Li2B4O7 (I41cd): calculated and measured properties

Formation energy. Calculations give -2.72 eV/atom with DFT-LDA, -2.473 eV/atom with MS2, -2.485 eV/atom with DFT (PBEsol), -2.609 eV/atom with r²SCAN+D4, -2.607 eV/atom with r²SCAN+D3, -2.526 eV/atom with HSE06 hybrid DFT, -2.599 eV/atom with PET-MAD (a learned potential that was trained on r²SCAN), at its own relaxed structure and not DFT's, -2.588 eV/atom with HSEsol, -2.611 eV/atom with r²SCANh, -2.422 eV/atom with DFT (PBE), -2.537 eV/atom with rev-vdW-DF2, -2.527 eV/atom with PBE0, -2.589 eV/atom with r2SCAN meta-GGA and -2.63 eV/atom with RPA, on the r²SCAN structure. Experiment gives -3363.9 kJ/mol, or -2.6819 eV/atom (formation enthalpy), -804 kcal/mol, or -2.68 eV/atom (formation enthalpy, 298 K), -3390 kJ/mol, or -2.703 eV/atom (formation enthalpy, 298.15 K, National Bureau of Standards selected thermochemical value) and -3377 kJ/mol, or -2.692 eV/atom (formation enthalpy, tetragonal).

C11. Calculations give 132 GPa with r2SCAN meta-GGA, 127 GPa with B3LYP, 130 GPa with HSE06 hybrid DFT, 132 GPa with DFT-LDA, 139 GPa with r²SCAN+D3, 120 GPa with DFT (PBE), 138 GPa with r²SCAN0, 130 GPa with PBE0, 117 GPa with revPBE, 136 GPa with r²SCAN+D4, 119 GPa with AM05, 131 GPa with HSEsol, 140 GPa with r²SCAN+rVV10 and 122 GPa with DFT (PBEsol). In the lab it is 135 GPa (single crystal, constant electric field) and 130.9 GPa (tetragonal).

Lattice constant c. Calculations give 10.47 Å with r2SCAN meta-GGA, 10.22 Å with DFT-LDA, 10.3 Å with vdW-DF-cx, 10.3 Å with HSE06+D3, 10.54 Å with DFT (PBEsol), 10.75 Å with HSE06 hybrid DFT, 10.37 Å with optB88-vdW, 11.17 Å with BLYP, 10.34 Å with optB86b-vdW, 10.44 Å with PBE+D3, 10.9 Å with DFT (PBE), 10.73 Å with PBE0, 10.45 Å with r²SCANh and 10.28 Å with r²SCAN+D3. Measurements give 10.279 Å (diomignite).

Thermal expansion at 300 K. Calculations give -1.5 10⁻⁶/K with r2SCAN meta-GGA, -1.4 10⁻⁶/K with PBEsol, quasi-harmonic to first order, -1.5 10⁻⁶/K with DFT (PBEsol) and -1.4 10⁻⁶/K with r²SCAN, quasi-harmonic to first order. Experiment gives 3.74 10⁻⁶/K (along c).

Static dielectric constant. Calculations give 5.63 with BLYP, 6.8 with DFT-LDA, 5.93 with r²SCAN0, 6.17 with r2SCAN meta-GGA, 6.35 with HSE06+D3, 6.2 with DFT (PBEsol), 5.48 with PBE0, 10.4 with revPBE+D3, 7.2 with r²SCAN+rVV10, 5.47 with HSE06 hybrid DFT, 6.07 with r²SCANh, 5.39 with B3LYP, 5.74 with DFT (PBE) and 6.86 with r²SCAN+D3. Measurements give 9.5 (single crystal, (110) cut, <001> propagation SAW substrate) and 8.2 (single crystal, SAW substrate).

Density. Calculations give 2.48 g/cm³ with r²SCAN+rVV10, 2.33 g/cm³ with HSE06 hybrid DFT, 2.37 g/cm³ with DFT (PBEsol) and 2.41 g/cm³ with r2SCAN meta-GGA. Experiment gives 2.44 g/cm³ (single crystal), 2.439 g/cm³ (tetragonal (4mm), single crystal), 2.45 g/cm³ (single crystal) and 2.437 g/cm³ (diomignite, natural mineral, X-ray).

Heat capacity at 300 K. Calculations give 172.9 J/(K mol Li2B4O7) with r²SCAN, quasi-harmonic to first order, at constant pressure, with the electrons' part, if any and 175.5 J/(K mol Li2B4O7) with PBEsol, quasi-harmonic to first order, at constant pressure, with the electrons' part, if any. Measurements give 182.29 J/(mol K) (heat capacity, 298.15 K) and 183.05 J/(mol K) (heat capacity, single crystal, 298.15 K, drop calorimetry).